According to the Boltzmann equation for a metal (r2SCAN, scaled by Ziman's formula, with PBEsol's spin-orbit correction), trigonal TlHfTe<sub>2</sub> (P-3m1) has an electrical resistivity due to phonon scattering at 77 K in the Ziman approximation, using r2SCAN with any correction for spin-orbit interaction of 15.79 μΩ-cm.

At the r2SCAN+rVV10 level, Ca2MgSbAs (Cmc21) shows an energy above the convex hull of 11 meV/atom, a cohesive energy (E<sub>coh</sub>) of 3.59 eV per atom, a ρ of 3.62 g/cm³ and a formation energy per atom including spin-orbit coupling of -1.166 eV per atom.

At the HSE06 hybrid DFT level, triclinic NaHfCl<sub>14</sub> (P1) shows a magnitude of the largest Cl magnetic moment within atomic spheres of 0.45 μ_B.

At the HSE06+SOC level, CB electrons in rhombohedral Ge<sub>8</sub>Te<sub>7</sub>Se (R3m) shows a (PF/τ)_max (300 K, abs(S) ≥ 100 μV/K) of 2.6 ×10¹⁰ W/(m K² s).

At the HSE06 hybrid DFT level, hexagonal Hf<sub>6</sub>HgBi<sub>2</sub> (P-62m) shows a formation energy from the elements of -0.17 eV per atom.

According to HSE06 hybrid DFT, monoclinic K<sub>3</sub>Pm<sub>2</sub>TbTe<sub>6</sub> (C2/m) (remark: 4f levels left out) has a calculated E<sub>g</sub> of 1.87 eV.

At the r2SCAN meta-GGA level, tetragonal RbSc<sub>2</sub>OTe<sub>2</sub> (P4/mmm) shows a ρ of 4.65 g/cm³, an energy above the convex hull of competing phases of 23 meV/atom, a cohesive energy (E<sub>coh</sub>) of 4.72 eV per atom and a total DOS at the Fermi energy of 0.42 per eV per atom.

At the r2SCAN meta-GGA level, tetragonal Cs<sub>2</sub>MnBr<sub>4</sub> (I4/mmm) (remark: not the ground state) shows a Debye temperature from elastic constants of 131.7 K.

According to r2SCAN with HSE06 band edges, a S-site vacancy in orthorhombic Mg<sub>5</sub>Se<sub>4</sub>S (Immm) (remark: further charges may be stable) has a N<sub>unpaired</sub> (q = +2) of 0.00, a N<sub>unpaired</sub> (q = +1) of 1 and a N<sub>unpaired</sub> (q = 0) of 0.00.

According to HSE06 hybrid DFT, C on O's site next to Zr on Al's site in alpha-Al2O3 (R-3c) (remark: C_O–Zr_Al(-2) is lower with its parts further apart; C_O–Zr_Al(-2) has rearranged away from the named sites; the host may rearrange around C_O–Zr_Al(-2)) has an E<sub>b</sub> (C<sub>O</sub>′′ + Zr<sub>Al</sub><sup>×</sup> -> (C<sub>O</sub>–Zr<sub>Al</sub>)′′, positive if bound) of 0.76 eV.

According to r2SCAN meta-GGA, YbCuAl (P-62m) has an avg. Bader charge (Yb) of 1.28 e, an avg. Bader charge (Cu) of -1.63 e and an avg. Bader charge (Al) of 0.34 e.

At the r2SCAN+rVV10 level, 3R-TaS<sub>2</sub> shows a bulk elastic modulus of 54 GPa.

According to r2SCAN meta-GGA, monoclinic ThPtH (P2<sub>1</sub>/m) has a ρ × λ (worst axis) of 20.9 ×10⁻¹⁶ Ω m².

At the r2SCAN meta-GGA level, tetragonal SrNiAuGa<sub>2</sub> (P4/nmm) shows an EFG V<sub>zz</sub> (Sr) of 0.69 ×10²¹ V/m², a quadrupole asymmetry parameter for strontium of 0.00, a magnitude of e²qQ/h at the Sr site of 5.11 MHz, a maximum strontium nuclear quadrupole resonance (NQR) frequency of 0.851 MHz, an EFG V<sub>zz</sub> (Ni) of 1.27 ×10²¹ V/m² and a quadrupole asymmetry parameter for nickel of 0.00.

At the r2SCAN+U level, monoclinic Sr<sub>4</sub>LaCo<sub>5</sub>O<sub>15</sub> (C2) shows a density of states at the Fermi level of 0.13 per eV per atom.

At the DFT (PBEsol) level, trigonal Mn<sub>2</sub>Fe<sub>3</sub>In<sub>4</sub> (P-3m1) (at 12 GPa) shows a net magnetization of 1.29 Bohr magnetons per atom.

At the r2SCAN meta-GGA level, Y2Cu3 (Cmcm) (remark: metallic, and in good metals electrons carry most of the heat) shows a B/G of 4.27, a P-wave velocity V<sub>P</sub> of 4.03 km/s, a shear wave velocity of 1.70 km/s, an average elastic wave velocity v<sub>m</sub> of 1.93 km/s, a θ<sub>Debye</sub> of 213 K and a minimum lattice thermal conductivity κ<sub>min</sub> of 0.57 W/m·K.

At the HSE06+SOC level, CB electrons in orthorhombic Sr<sub>2</sub>Pb (Pnma) shows a thermoelectric power at 600 K and a carrier density of 1e+18 cm⁻³ of -133 μV K⁻¹, a thermoelectric power at 600 K and a carrier density of 1e+19 cm⁻³ of -134 μV K⁻¹ and a thermoelectric power at 600 K and a carrier density of 1e+20 cm⁻³ of -133 μV K⁻¹.

At the r2SCAN meta-GGA level, tetragonal KBa<sub>2</sub>Nb<sub>3</sub>O<sub>10</sub> (P4/mmm) shows a nearest-neighbour Nb–O distance of 1.75 angstrom, a nearest-neighbour Ba–O distance of 2.77 angstrom and a nearest-neighbour K–O distance of 3.14 angstrom.

According to r2SCAN+rVV10, C26H40P2 (P-1) has a formation energy from the elements of -0.10 eV per atom.

At the r2SCAN meta-GGA level, orthorhombic NaAg<sub>3</sub>O<sub>2</sub> (Ibam) shows a single-axis rms displacement u<sub>rms</sub> (Na, 0 K) of 0.062 angstrom, a single-axis rms displacement u<sub>rms</sub> (Ag, 0 K) of 0.047 angstrom and a single-axis rms displacement u<sub>rms</sub> (O, 0 K) of 0.060 angstrom.

According to r2SCAN meta-GGA, tetragonal Sc<sub>5</sub>Co<sub>2</sub>Zn (I4/mcm) has a density of states at the Fermi level of 0.67 per eV per atom.

According to r2SCAN shifted to the HSE06 gap, tetragonal SrCaLaBiO<sub>6</sub> (P-4n2) has a direct absorption edge (α = 1 μm⁻¹) of 4.16 eV, a calculated onset–gap separation (E<sub>onset</sub> − E<sub>gap</sub>) of 0.09 eV, a direct absorption edge (α = 10 μm⁻¹) of 4.63 eV, an optical absorption coefficient for vertical transitions at a wavelength of 589 nm of 0.00 per μm and a limiting efficiency of a 0.5-micrometre-thick solar cell based on the direct absorption spectrum of 0.0 %.

According to r2SCAN+rVV10, triclinic C<sub>6</sub>H<sub>8</sub>N<sub>2</sub>O<sub>3</sub> (P-1) has a splitting of the top two valence bands of 0.02 eV.

At the r2SCAN+U level, tetragonal Mg<sub>30</sub>NiNbO<sub>32</sub> (P4/mmm) shows an avg. Bader vol. (Mg) of 4.5 Å3, an avg. Bader vol. (Ni) of 8.8 Å3, an avg. Bader vol. (Nb) of 13.7 Å3 and an avg. Bader vol. (O) of 13.9 Å3.

According to r2SCAN+U, orthorhombic Sr<sub>2</sub>Mn<sub>2</sub>O<sub>5</sub> (Pbam) has a cell volume per atom of 12.6 Å3/atom. Experiment gives it a volume of 12.58 Å³/atom (diffraction).

At the DFT-LDA level, orthorhombic LaCuPdAu (Pmmm) shows a cell volume per atom of 18.7 Å3/atom.

According to HSE06 hybrid DFT, the F-Y pair (F<sub>i</sub>–Y<sub>Ca</sub>) in cubic CaF<sub>2</sub> (Fm-3m) (remark: the host may rearrange around Y_Ca–F_i(-1)) has a net magnetic moment of the defect with charge -1 of 1 μ_B.

According to r2SCAN+rVV10, ZnAuGaSe3 (Cm) has a formation energy from the elements of -0.49 eV per atom.

According to r2SCAN meta-GGA, rhombohedral Li<sub>3</sub>TeS<sub>3</sub>Br (R3m) has a density-of-states mass of conduction electrons of 0.76 m_e, an effective density of states in the conduction band at room temperature of 1.7e+19 cm^-3, an energy separation between the two lowest conduction bands of 0.57 eV, an effective mass of holes of 1.2 m_e, a DOS effective mass m*<sub>DOS</sub> (holes) of 3.6 m_e and a valence band effective density of states N<sub>v</sub> at room temperature of 1.7e+20 cm^-3.

According to r2SCAN+rVV10 with HSE06 band edges, the W self-interstitial in 2H-WS<sub>2</sub> (P6<sub>3</sub>/mmc) has a (0/-) thermodynamic transition level above the valence band edge of 1.10 eV, a (0/-) thermodynamic transition level below the conduction band edge of 0.47 eV, a (-/2-) thermodynamic transition level above the valence band edge of 1.49 eV and a (-/2-) thermodynamic transition level below the conduction band edge of 0.09 eV.

At the r2SCAN+rVV10 level, orthorhombic Ba<sub>5</sub>GeBi<sub>2</sub> (Pnma) shows an energy above the convex hull of 0.0 meV/atom, a cohesive energy (E<sub>coh</sub>) of 3.56 eV per atom, a ρ of 5.84 g/cm³ and a formation energy per atom including spin-orbit coupling of -1.012 eV per atom.